Values from experiment

compound	cell volume (lab-measured) [Å³]
TbAu2Si2 (ThCr2Si2 type, I4/mmm, 10 atoms per cell, X-ray powder diffraction)	181.8
CoSc (CsCl type, Pm-3m, 2 atoms per cell)	31.55
MnS (wurtzite, P63mc, Z = 2)	88.59
SmIn2Rh (Cmcm, Z = 4, diffraction)	348.6
BaHgSe2 (Pmc21, Z = 4, 153 K, diffraction)	492.2
Eu2RuH6 (Sr2RuH6 type, Fm-3m, 36 atoms per cell, X-ray powder diffraction)	433.1
Pr3Si2S8Cl (C2/c, 56 atoms per cell, diffraction)	1289
AgInSe2 (chalcopyrite, I-42d, 16 atoms per cell)	434.6
Li3N (α, P6/mmm, Z = 1)	44.66
MgSiO3 (ilmenite, R-3, hexagonal axes, 30 atoms per cell)	260.9
La6Ni6P17 (I-43m, Z = 2, 295 K, powder X-ray diffraction)	1053
Li2ZrF6 (P21/c, Z = 4, 293 K, diffraction)	385.4
C8H7BrO (Cc, Z = 4, 173 K, diffraction)	760.5
PW6O20 (P212121, 108 atoms per cell, diffraction)	1469
WCl6 (α, R-3, hexagonal axes, 21 atoms per cell)	535.7
NH6CoC6PO3 (P-1, 36 atoms per cell, 180 K, diffraction)	369
K3NaP2O6F2 (P-3m1, 14 atoms per cell, diffraction)	211.9
U2N3 (hexagonal, P-3m1, Z = 1)	68.75
Mg3P2 (Ia-3, Z = 16, diffraction)	1732
Sc (hcp, P63/mmc, 2 atoms per cell)	49.95
Na2NiPO4F (P21/c, Z = 8, 293 K, diffraction)	825.1
CaMg(CO3)2 (dolomite, R-3, hexagonal axes, Z = 3)	320.8
Na6TlSb4 (C2/c, Z = 8, diffraction)	2516
C6H6O2N3Cl3 (P21/c, Z = 4, 298 K, diffraction)	1024
LaCuTeO (P4/nmm, Z = 2, Rietveld refinement of powder diffraction)	163.3
NaCaBeSi2O6F (P212121, Z = 4, diffraction)	545.8
NiMnSb (C1_b, F-43m, 12 atoms per cell)	207.7
TiAs2O7 (C2/c, 40 atoms per cell, 298 K, diffraction)	498.3
C9H5BrNO2 (P21/c, Z = 4, 293 K, diffraction)	854.7
Be2BHO4 (Pbca, 64 atoms per cell, diffraction)	529
Y3Al5O12 (cubic, Ia-3d, Z = 8, 300 K)	1732
SiO2 (P3221, 9 atoms per cell, single crystal, 295 K, single-crystal X-ray diffraction)	113.2